Pb8Ti15TcO39N (Cm, #8), gap: HSE06, wavelength: 589, thickness: 500
functional: r2SCAN with spin-orbit coupling, by independent particles and with the shift to HSE06's gap
difference in optical absorption threshold between polarizations including spin-orbit interaction: 0.76 eV
optical absorption coefficient at 589 nm including spin-orbit coupling: 0 per μm
solar cell efficiency limit η_max at 500 nm absorber thickness including spin-orbit interaction: 10.8 %
electronic part of the relative permittivity at the IPA level with spin-orbit effects: 4.82

La2Mn2O3Te2 (I4/mmm, #139), -0.8% biaxial strain in the (100) plane
functional: MACE-MPA-0 (machine-learned potential)
frequency of the lowest Γ-point optical mode (negative values denote imaginary frequencies): 70.70 cm⁻¹

Ba3ScAlBi4 (Cm, #8)
functional: PBEsol
mixing enthalpy with respect to C2/m Ba3Sc2Bi4 and C2/m Ba3Al2Bi4: -19.05 meV per atom

4H-GaSe, (0001)-oriented surface, top layer Se, then Ga, from the bulk band edges
functional: HSE06
surface ionisation energy: 5.49 eV
measured: GaSe (P-6m2): surface ionisation energy 5.4 eV (ultraviolet photoemission in ultrahigh vacuum)

Sr2PdPtAs2 (Pc, #7)
functional: MACE-MPA-0 (machine-learned potential)
transverse wave speed cT in a polycrystalline solid: 1.964 km s⁻¹
Debye temperature from elastic wave velocities: 226.9 K

C10H11AuIN3 (P-1, #2)
functional: r2SCAN+rVV10
electron band mass: 4.50 mₑ

dhcp FeH (P63/mmc)
functional: r2SCAN
interband part of Im ε(ω) at a photon energy of 3 eV: 13
interband part of Im ε(ω) at a photon energy of 5 eV: 4.2

Ir3Zn4 (P63/m, #176)
functional: r2SCAN
interband part of Im ε(ω) at a photon energy of 0.5 eV: 80
interband part of Im ε(ω) at a photon energy of 0.75 eV: 51
interband part of Im ε(ω) at a photon energy of 1 eV: 36
interband part of Im ε(ω) at a photon energy of 1.25 eV: 34
interband part of Im ε(ω) at a photon energy of 1.5 eV: 29
interband part of Im ε(ω) at a photon energy of 2 eV: 29